Computed values

Task: estimate the r2SCAN+U result for Rb2NaMnO4 (No. 11).
Answer: computed smallest direct gap 2.25 eV

Q: What does r2SCAN+rVV10 give for La3CrSbN3 (P63/m)?
A: The computed smallest direct gap is 1.03 eV.

Q: What does HSE06 hybrid DFT give for Na2LaAcO4 (No. 11)?
A: The computed smallest direct gap is 4.32 eV.

Q: What does HSE06 hybrid DFT give for NaLuO2 (No. 166)?
A: The computed smallest direct gap is 5.59 eV.

Task: estimate the r2SCAN+rVV10 result for Cs2SrBr2Cl2 (No. 24).
Answer: computed smallest direct gap 4.66 eV

Task: estimate the HSE06 hybrid DFT result for Na4NH2(NH2) (No. 8).
Answer: computed smallest direct gap 2.23 eV

Q: What does HSE06 hybrid DFT give for BiPO4 (I41/amd)?
A: The computed smallest direct gap is 6.03 eV.

Q: What does HSE06 hybrid DFT give for ZnMoN2 (P63/mmc)?
A: The computed smallest direct gap is 2.26 eV, the mass density is 8.05 g/cm³ and the decomposition energy (negative if stable) is 13 meV/atom.

Q: What does HSE06 hybrid DFT give for NaSmO2 (Fd-3m) (remark: 4f levels left out)?
A: The computed smallest direct gap is 5.33 eV.

Q: What does HSE06 hybrid DFT give for Al3PSe3 (No. 8)?
A: The computed smallest direct gap is 1.95 eV and the mass density is 3.50 g/cm³.

Q: What does HSEsol give for KSb (No. 152)?
A: The computed smallest direct gap is 1.39 eV, the mass density is 3.40 g/cm³ and the decomposition energy (negative if stable) is 73 meV/atom.
Experiment gives KSb (P21/c) a band gap of 0.9 eV and a density of 3.52 g/cm³ (X-ray).

Task: estimate the HSE06 hybrid DFT result for Cs2Ti2O5 (No. 215).
Answer: computed smallest direct gap 5.25 eV

Q: What does HSE06 hybrid DFT give for CsLuO2 (No. 164)?
A: The computed smallest direct gap is 4.41 eV, the mass density is 7.89 g/cm³ and the decomposition energy (negative if stable) is 72 meV/atom.
In experiments on CsLuO2 (phase not stated), the density is 7.8 g/cm³.

Task: estimate the HSE06 hybrid DFT result for Ti3O2S4 (No. 12).
Answer: computed smallest direct gap 1.15 eV

Task: estimate the r2SCAN meta-GGA result for Li4Sr3Ge2N6 (No. 12).
Answer: computed smallest direct gap 2.94 eV

Q: What does HSE06 hybrid DFT give for InAlN2 (No. 122)?
A: The computed smallest direct gap is 2.58 eV, the mass density is 5.58 g/cm³ and the decomposition energy (negative if stable) is 76 meV/atom.
In experiments on Al0.5In0.5N (alloy, wurtzite, P63mc), the optical gap is 2.56 eV (film, sputtered on sapphire, degenerate n-type 10^20-10^21 cm-3, Burstein-Moss shifted).

Task: estimate the HSE06 hybrid DFT result for Ga2SnCl8 (No. 12).
Answer: computed smallest direct gap 4.57 eV

Q: What does HSE06 hybrid DFT give for Na2ZnSiSe4 (I-4)?
A: The computed smallest direct gap is 3.26 eV.

Task: estimate the r2SCAN meta-GGA result for CuFe3O6 (No. 148).
Answer: computed smallest direct gap 0.69 eV

Task: estimate the HSE06 hybrid DFT result for Be2BPN4 (No. 121).
Answer: computed smallest direct gap 4.82 eV

Q: What does HSE06 hybrid DFT give for Na2CdGeO4 (No. 7)?
A: The computed smallest direct gap is 3.98 eV.

Task: estimate the r2SCAN+rVV10 result for BaAl2TeI6 (P1).
Answer: computed smallest direct gap 3.41 eV

Q: What does HSE06 hybrid DFT give for AgAu3Se2 (No. 166)?
A: The computed smallest direct gap is 1.92 eV and the computed fundamental gap including spin–orbit effects is 1.40 eV.

Q: What does HSE06 hybrid DFT give for ZnBe3Se4 (No. 121)?
A: The computed smallest direct gap is 3.54 eV.

Q: What does HSE06 hybrid DFT give for CsP2O4N (No. 8)?
A: The computed smallest direct gap is 6.89 eV.

Task: estimate the HSE06 hybrid DFT result for Au2O(SeO3)2 (No. 32).
Answer: computed smallest direct gap 2.59 eV and computed fundamental gap including spin–orbit effects 2.44 eV

Q: What does HSE06 hybrid DFT give for Tl2HgBe2F8 (No. 166)?
A: The computed smallest direct gap is 3.93 eV.

Q: What does HSE06 hybrid DFT give for Ag2WO4 (No. 42)?
A: The computed smallest direct gap is 2.47 eV, the mass density is 7.62 g/cm³ and the decomposition energy (negative if stable) is 85 meV/atom.
Experiment gives Ag2WO4 (Fd-3m) a band gap of 3.21 eV (powder, diffuse reflectance). Experiment gives Ag2WO4 (high-temperature, Pnn2) a density of 7.88 g/cm³.

Task: estimate the HSE06 hybrid DFT result for Li2CuTaO4 (P2/c).
Answer: computed smallest direct gap 3.71 eV

Task: estimate the HSEsol result for Ba2HgWO6 (No. 148).
Answer: computed smallest direct gap 4.30 eV, mass density 8.61 g/cm³ and decomposition energy (negative if stable) 35 meV/atom

Task: estimate the r2SCAN+rVV10 result for ScIBr (No. 11).
Answer: computed smallest direct gap 0.43 eV

Task: estimate the HSE06 hybrid DFT result for KNO2 (No. 14).
Answer: computed smallest direct gap 4.56 eV